Computed values

When monoclinic Zn4S2SeTe in Pm, no. 6 is calculated with PBE, the volume is 23 Å³ per atom. When rhombohedral Sr3Ag4I (strontium silver iodide) in R-3m, no. 166 is calculated with r2SCAN+rVV10, the volume is 30 Å³ per atom. We ran PBE on orthorhombic Re3B (rhenium boride) in Cmcm, no. 63 and found that its volume is 13 Å³ per atom. In experiments on it, the volume is 12.21 Å³/atom (diffraction). When trigonal ScCuS2 (scandium copper sulfide) in P3m1, no. 156 is calculated with SevenNet-0 (machine-learned potential), the volume is 18 Å³ per atom. In the lab, it shows a volume of 18.40 Å³/atom (diffraction). We ran rSCAN on cubic AlSb (aluminum antimonide) in F-43m, no. 216 (at 2 GPa) and found that its volume is 28 Å³ per atom. As measured, AlSb (F-43m) at ambient pressure has a volume of 28.86 Å³/atom (diffraction). When face-centered cubic Pd (at 2 GPa) is calculated with PBEsol, the volume is 14 Å³ per atom. In the lab, Pd (Fm-3m) at ambient pressure shows a volume of 14.75 Å³/atom (diffraction). When orthorhombic ZnMnVO4 (zinc manganese vanadium oxide) in Imma, no. 74 is calculated with r2SCAN+U, the volume is 11 Å³ per atom. When CaAl2Si2 in P-3m1 is calculated with r2SCAN+rVV10, the volume is 21 Å³ per atom. Measurements on it find a volume of 21.11 Å³/atom (diffraction).